Calculated properties

Mg2Ir3Ga2 in R-3m by r2SCAN → calculated band gap with spin-orbit coupling 0.00 eV
Ta8Nb3W2 in P-1 by r2SCAN → calculated band gap with spin-orbit coupling 0.00 eV
Mg2Ir3In in Cmmm by r2SCAN → calculated band gap with spin-orbit coupling 0.00 eV
Ni4Pd3Pt in I4/mmm by r2SCAN → calculated band gap with spin-orbit coupling 0.00 eV
SrSn0.875Zr0.125O3 in I4/mcm, random substitutional alloy by HSE06 (remark: The cell didn't keep the structure that is given, since the atoms of one kind of site moved 0.38 Å together and its atoms lie 0.29 Å (rms) from their sites, so its values are those of a distorted form) → calculated band gap with spin-orbit coupling 3.91 eV, calculated least direct gap 4.09 eV
Sr4Cu2ScInO6Se2 in P21/m by HSE06 → calculated band gap with spin-orbit coupling 2.41 eV
Ba2Sr6PdAu in Fm-3m by r2SCAN → calculated band gap with spin-orbit coupling 0.00 eV
CuAl0.1In0.9Te2 in I-42d, random substitutional alloy by HSE06 → calculated band gap with spin-orbit coupling 0.95 eV, calculated gap bowing 0.23 eV
SrPdPtIn in R3m by r2SCAN → calculated band gap with spin-orbit coupling 0.00 eV
Sr0.743Pb0.257Te in Fm-3m, random substitutional alloy by HSE06 → calculated band gap with spin-orbit coupling 2.56 eV, calculated gap bowing 1.80 eV
WP2 in C2/m by r2SCAN → calculated band gap with spin-orbit coupling 0.00 eV [measured: WP2 (Cmc21): band gap 0 eV (a metal, no gap)]
InGa7As8 in F-43m by HSE06 → calculated band gap with spin-orbit coupling 0.93 eV
Sc4SbTeSe2 in P2/m by r2SCAN → calculated band gap with spin-orbit coupling 0.00 eV
Ag2HgSiSeS3 in Cm, temperature: 300, carriers: electrons, doping: 19 by r²SCAN's bands with HSE06's correction to the gap (with spin-orbit coupling) → calculated band gap with spin-orbit coupling 1.34 eV
Sn5Te6 in C2/m by HSE06 → calculated band gap with spin-orbit coupling 0.00 eV
La3SbPN in P21/m by r²SCAN+rVV10 → calculated band gap with spin-orbit coupling 0.00 eV
Ta2CrMn in Fm-3m by r2SCAN → calculated band gap with spin-orbit coupling 0.00 eV
Ba4CoTa10O30 in Imm2 by HSE06 → calculated band gap with spin-orbit coupling 3.88 eV
BaCmCl5 in C2/c by r²SCAN+rVV10 → calculated band gap with spin-orbit coupling 3.37 eV
TaRuTe4 in Pmn21 by r²SCAN+rVV10 → calculated band gap with spin-orbit coupling 0.00 eV
Sr2Pd3Bi5 in Cmc21 by r²SCAN+rVV10 → calculated band gap with spin-orbit coupling 0.00 eV
AgAl0.35In0.65Te2 in I-42d, random substitutional alloy by HSE06 → calculated band gap with spin-orbit coupling 1.14 eV, calculated gap bowing 0.30 eV
Zr2VAu in P4/mmm by r2SCAN → calculated band gap with spin-orbit coupling 0.00 eV
LaCuAuGe2 in I-4m2 by r2SCAN → calculated band gap with spin-orbit coupling 0.00 eV
Ba0.5Ca0.5MoO4 in I41/a, random alloy by HSE06 → calculated band gap with spin-orbit coupling 5.21 eV, calculated gap bowing 0.09 eV
Y3SnSe2 in C2/c by HSE06 → calculated band gap with spin-orbit coupling 0.00 eV
BaCaAuSi3 in Fmmm by r2SCAN → calculated band gap with spin-orbit coupling 0.00 eV
MgHfZr in I4mm by r2SCAN → calculated band gap with spin-orbit coupling 0.00 eV
Sr0.5Ba1.5ZnWO6 in Fm-3m, random substitutional alloy by HSE06 → calculated band gap with spin-orbit coupling 4.49 eV, calculated least direct gap 4.57 eV, calculated gap bowing 0.06 eV
In0.7Lu1.3Si2O7 in C2/m, random substitutional alloy by HSE06 → calculated band gap with spin-orbit coupling 5.46 eV, calculated gap bowing 1.75 eV, bowing with spin-orbit coupling 1.84 eV
Ni12Sn3Sb in P4/mmm by r2SCAN → calculated band gap with spin-orbit coupling 0.00 eV
ScSbSe in P4/nmm by r2SCAN → calculated band gap with spin-orbit coupling 0.00 eV